Computed values

- Ba2PdPtH8 (C2/m): PET-MAD-S 1.6 (machine-learned potential) bulk modulus 31 GPa
- MnP-type VS, -0.8% (010) biaxial strain: r2SCAN volume 13.4 Å³ per atom; vs lab value: unstrained VS (Pnma): volume 14.11 Å³/atom (diffraction)
- V2WRu (P4/mmm): r2SCAN reflectance (450 nm) 60 %, reflectance (550 nm) 62 %, reflectance (633 nm) 65 %, reflectance (650 nm) 65 %
- C4H14CdCl4N2 (P21/c, monoclinic), (011) facet, HCl-terminated, with H beneath, from the bulk band edges: r2SCAN+rVV10 surface ionization energy 6.63 eV